Calculated properties

Calculations on antiperovskite Mn3PdN (Pm-3m) with r2SCAN yield a ΔVZP/V_static of 0.73 % of volume, a volume V at T = 300 K of 12.79 Å³/atom, a density ρ at T = 300 K of 7.41 g cm⁻³, a static bulk modulus of 134 GPa, a modulus of hydrostatic compression at a temperature of 0 K of 130 GPa and a modulus of hydrostatic compression at a temperature of 300 K of 127 GPa. In experiments on it, the volume is 12.60 Å³/atom (diffraction).